Simulation summary

Q: What does PBEsol give for monoclinic barium bismuthate (C2/m, no. 12) ((001) plane strained biaxially by -2%)?
A: The atomic volume is 16.0 Å³/atom.
In experiments on unstrained BaBiO3 (C2/m), the volume is 16.35 Å³/atom (diffraction).

Task: estimate the HSE06 result for O_i in clinoenstatite-type magnesium metagermanate.
Answer: (+/0) charge transition level above the VBM 0.73 eV, (+/0) charge transition level below the CBM 3.86 eV, (0/2-) charge transition level above the VBM 2.81 eV and (0/2-) charge transition level below the CBM 1.78 eV